Simulation summary

DFT-r2SCAN run on TiVBe3 (space group P4/mmm) finished: formation energy = -0.09 eV atom⁻¹
r2SCAN+rVV10 run on CsSb (space group P212121) finished: formation energy = -0.62 eV atom⁻¹
DFT-r2SCAN run on SrCa2H4Te (space group P4mm) finished: formation energy = -0.97 eV atom⁻¹
DFT-r2SCAN run on La2ThAl3 (space group Cmcm) finished: formation energy = -0.39 eV atom⁻¹
PBEsol+D3(BJ) run on LaZn5 (space group P6/mmm) finished: formation energy = -0.31 eV atom⁻¹ [observed: formation enthalpy -188.4 kJ/mol, or -0.3254 eV/atom (powder, 298 K, solution calorimetry in liquid tin)]
r2SCAN+U run on NiPa2O6 (space group P42/mnm) finished: formation energy = -3.27 eV atom⁻¹
r2SCAN+rVV10 run on Na2CN2 (space group C2/m) finished: formation energy = -0.61 eV atom⁻¹
DFT-r2SCAN run on Ca5AuBi3 (space group P63/mcm) finished: formation energy = -1.04 eV atom⁻¹
DFT-HSE06 run on CaCuAs (space group P63/mmc) finished: formation energy = -0.94 eV atom⁻¹
DFT-r2SCAN run on HgCd2 (space group I4/mmm) finished: formation energy = 0.00 eV atom⁻¹
PBE+U run on Ni3O4 (space group Cmmm) finished: formation energy = -0.96 eV atom⁻¹
DFT-PBEsol run on B2AlNP2 (space group Imm2) finished: formation energy = -0.39 eV atom⁻¹